First-principles data

When YAgO2 (R-3m, No. 166) is calculated with HSE06 hybrid DFT, the volume is 17 Å³ per atom.
Measurements on H2SeO4 (P212121) find a volume of 11.54 Å³/atom (diffraction). We ran r2SCAN+D4 on H2SeO4 (P212121, No. 19) and found that its volume is 11 Å³ per atom.
Experiment gives Mg3Sb2 (P-3m1) a volume of 26.18 Å³/atom (diffraction). We ran DFT-LDA on anti-La2O3-type Mg3Sb2 and found that its volume is 25 Å³ per atom.
When La4Fe3O12 (C2) is calculated with r2SCAN+U, the volume is 14 Å³ per atom.
We ran r2SCAN+rVV10 on Ni3(TeO3)2Br2 (R-3m) and found that its volume is 17 Å³ per atom.
We ran r2SCAN meta-GGA on MnCo4P (Cmcm, No. 63) and found that its volume is 11 Å³ per atom.
When Sr2CdGe2O7 (C2/c, No. 15) is calculated with r2SCAN meta-GGA, the volume is 14 Å³ per atom.
Experimentally, unstrained Ni2Ga3 (P-3m1) has a volume of 13.89 Å³/atom (diffraction). We ran GGA-PBEsol on Ni2Ga3 (P-3m1, No. 164) (+1% equibiaxial strain in (0001)) and found that its volume is 14 Å³ per atom.
We ran r2SCAN meta-GGA on Pd5Sn3 (P63/mcm) and found that its volume is 18 Å³ per atom.
When KBiTi2O6 (I-42m, No. 121) is calculated with r2SCAN+rVV10, the volume is 12 Å³ per atom.
When ordered Sn0.25Si0.75 (P3m1, No. 156) (-1.6% equibiaxial strain in (0001)) is calculated with GGA-PBEsol, the volume is 23 Å³ per atom.
When thorium ditelluride (ThTe2) (P63/m, No. 176) is calculated with r2SCAN+rVV10, the volume is 34 Å³ per atom.
Experimentally, KFeCl4 (P21) has a volume of 29.37 Å³/atom (293 K, diffraction). We ran r2SCAN+U+rVV10 on potassium tetrachloridoferrate(III) (KFeCl4) (P1, No. 1) and found that its volume is 28 Å³ per atom.
We ran GGA-PBE on YMgNi (Cmcm, No. 63) and found that its volume is 21 Å³ per atom.
When BaBe2TiO5 (R3m, No. 160) is calculated with r2SCAN meta-GGA, the volume is 11 Å³ per atom.
When B1 magnesium selenide is calculated with LDA+SOC, the volume is 20 Å³ per atom.